amorphous Se-As (49 at.% As, balance Se) by r²SCAN+rVV10 (remark: a learned potential made the glass; its conductivities tend to be high) => minimum thermal conductivity κ_min at room temperature from the Cahill model 0.28 W/mK, high-T Cahill-Watson-Pohl minimum thermal conductivity 0.28 W/mK, speed of sound (longitudinal) 2.30 km/s, transverse speed of sound 1.20 km/s
monolayer WS2 on NiSi2(111) by r²SCAN+rVV10 => unrelaxed W_sep 0.350 J/m2, sheet-to-surface distance 3.168 Å, contact work function 4.660 eV, vacuum level with the sheet relative to that without it -0.049 eV
MnGeO (P1) by r2SCAN meta-GGA => Mn 3d PDOS at EF (states/eV/Mn atom) 0.25, Ge 4s PDOS at EF (states/eV/Ge atom) 0.060, Ge 4p PDOS at EF (states/eV/Ge atom) 0.36, O 2p PDOS at EF (states/eV/O atom) 0.099
Tl2CuI2F2 (P-1, No. 2) by r²SCAN+rVV10 => Cu spin moment magnitude (with SOC) 0.56 μ_B
MnRh4Ga3 (R-3m, No. 166) by r2SCAN meta-GGA => imaginary dielectric function ε2 (interband only) at 0.5 eV 21, imaginary dielectric function ε2 (interband only) at 0.75 eV 25, imaginary dielectric function ε2 (interband only) at 1 eV 27, imaginary dielectric function ε2 (interband only) at 1.25 eV 23, imaginary dielectric function ε2 (interband only) at 1.5 eV 20, imaginary dielectric function ε2 (interband only) at 2 eV 18
Fd-3m MgAl2O4(100) on Pm-3m PbTiO3(100) by r²SCAN+rVV10 => shortest film–substrate distance 1.77 Å
MnFeSe2 (P-4m2, No. 115) by HSE06 hybrid DFT => calculated smallest direct gap 1.95 eV
BaEr2NiO5 (Immm, No. 71) by r²SCAN+U => E_form -3.2 eV per atom
Ba2Ge3SiO10 (Pc) by HSE06 hybrid DFT => calculated E_gap 5.3 eV
SiP (R3m, No. 160) by HISS => calculated E_gap 1.1 eV [observed: SiP (Cmc21): band gap 1.71 eV]
Y2CoGe2 (C2/m) by r2SCAN meta-GGA => ⟨μ_spin(Co)⟩ within atomic spheres 1.21 μ_B
Sr3Sc2Bi4 (C2/m, No. 12), n-type carriers by r²SCAN + spin-orbit coupling (remark: The undoped crystal's own electrons and holes change the coefficient by 10 μV/K or more up to 10¹⁹ per cm³ at 300 K, up to 10²⁰ at 600 K and up to 10²¹ at 900 K, and the second set's often at heavier doping and lower temperature too. Those values, of which some even have their sign reversed, hang on the gap, and on giving electrons and holes the same relaxation time. r2SCAN usually makes a gap too narrow) => maximum S²σ/τ at room temperature 8.9 ×10¹⁰ W/(m K² s), maximum S²σ/τ at 600 K 11 ×10¹⁰ W/(m K² s), maximum S²σ/τ at 900 K 11 ×10¹⁰ W/(m K² s)
Ba2BiScS5 (Cmc21) by r²SCAN+rVV10 => electric field gradient Vzz at Bi -23.3 ×10²¹ V/m², bismuth electric field gradient (EFG) asymmetry parameter 0.87, absolute value of the nuclear quadrupole coupling constant of bismuth 238 MHz, Bi NQR frequency ν_NQR (highest line) 37.1 MHz, electric field gradient Vzz at Sc -2.48 ×10²¹ V/m², scandium electric field gradient (EFG) asymmetry parameter 1
SrY3Zn4 (P4/mmm, No. 123) by DFT-LDA => electronic DOS in a window of about ±0.4 eV centered on the Fermi energy 0.837 states/eV per atom
FeAl2O4 (I4_1/amd, No. 141), at 600 kelvin by r²SCAN+U => phonon frequency at which cumulative κ_lat reaches 50% of the total 97 cm⁻¹, phonon frequency at which cumulative κ_lat reaches 90% of the total 353 cm⁻¹
Y2NiMnO6 (C2/m, No. 12) by r²SCAN+U => average partial charge on yttrium by Bader partitioning 2.24 e, average partial charge on nickel by Bader partitioning 1.34 e, average partial charge on manganese by Bader partitioning 1.98 e, average partial charge on oxygen by Bader partitioning -1.30 e
Zr5ZnSn1.5Sb1.5 (P6_3/mcm, No. 193), statistically disordered mixed crystal by r2SCAN meta-GGA => mixing energy per atom (ΔE_mix) -10.2 meV atom⁻¹, regular-solution interaction parameter -0.122 eV per shared site, calculated density 7.70 g/cm3, excess volume over the linear Vegard interpolation between end members -0.1 %
Ba6IrAu2 (Pnnm, No. 58) by r2SCAN meta-GGA => Ba 5d PDOS at EF (states/eV/Ba atom) 0.51, Ir 5d PDOS at EF (states/eV/Ir atom) 0.093, Au 5d PDOS at EF (states/eV/Au atom) 0.013
BaSrF2 (R-3m, No. 166) by r2SCAN meta-GGA => reflectance at a wavelength of 450 nm 20 %, reflectance at a wavelength of 550 nm 28 %, reflectance at a wavelength of 633 nm 36 %, reflectance at a wavelength of 650 nm 37 %
SrAg2Bi2 (P4/nmm, No. 129), (111) slab by DFT (PBEsol) => work function Φ 4.0 eV
Rb2MnP2S6 (P2_1/c, No. 14) by r²SCAN+rVV10 => average on-site plus induced spin moment μs per Mn 5 μ_B
ZnNiMnF6 (P-31c) by r²SCAN+U shifted to the HSE06 gap => direct absorption onset at α = 1 μm⁻¹ 5.38 eV, calculated absorption edge offset above Eg 0.64 eV, direct absorption onset at α = 10 μm⁻¹ 5.45 eV, direct absorption coefficient at 589 nm 0.00 per μm, ideal solar cell efficiency for a 0.5 μm thick absorber with direct absorption only 0.0 %
YPdF5 (P-1, No. 2) by r2SCAN meta-GGA => electron effective mass mn* (density of states) 4.8 m_0, NC (300 K) 2.6e+20 cm^-3, splitting between the lowest and second-lowest conduction bands 2.95 eV, hole effective mass 14 m_0, hole DOS mass mdh 13 m_0, NV (300 K) 1.2e+21 cm^-3
Pr3Rh2Sn7 (Cmmm) by r2SCAN meta-GGA => bulk elastic modulus 81 GPa
monolayer LaOI stacked on monolayer PdSe2 by r²SCAN+rVV10 with HSE06 band edges => CBO (LaOI relative to PdSe2) 1.19 eV
Ca3Zn4 (Immm) by r2SCAN meta-GGA => bulk elastic modulus 37 GPa
HfTiN2 (P4/mmm, No. 123) by r2SCAN meta-GGA => calculated density 9.90 g/cm3, energy above the convex hull of competing phases 46 meV atom⁻¹, cohesive energy 7.04 eV per atom, N(EF) 0.40 per eV per atom
Ti5Sb3S (P63/mcm) by r2SCAN meta-GGA => DOS at the Fermi level (SOC included) 0.65 per eV per atom
C3H6WN2O6 (P2_1/m, No. 11) by r²SCAN+rVV10 => mean distance between the W site and its first-shell neighbors 1.707 Å
Mg2WO5 (Cmcm), (100) surface, ending in Mg2WO5 over Mg2WO5 by r2SCAN meta-GGA => calculated energy gap at the surface 2.85 eV
CeFeRhSi2 (I-4m2) by r2SCAN meta-GGA => ħω_p 2.05 eV, r.m.s. Fermi speed 1.95 ×10⁵ m/s, resistivity–mean free path product (ρλ) 26.0 ×10⁻¹⁶ Ω m², minimum plasma energy ħω_p 1.79 eV, ωp,max 2.48 eV, product of bulk resistivity and mean free path (ρ0λ) along the optimal axis 18.2 ×10⁻¹⁶ Ω m²
Ba2CaF6 (Immm, No. 71), vacant fluorine site (Va_F), 4h position, fractional coordinates 0, 0.28, 0.5 by r²SCAN with HSE06 band edges (remark: further charges may be stable) => number of unpaired electrons in the +1 charge state 0.00, number of unpaired electrons in the 0 charge state 1, number of unpaired electrons in the -1 charge state 0.00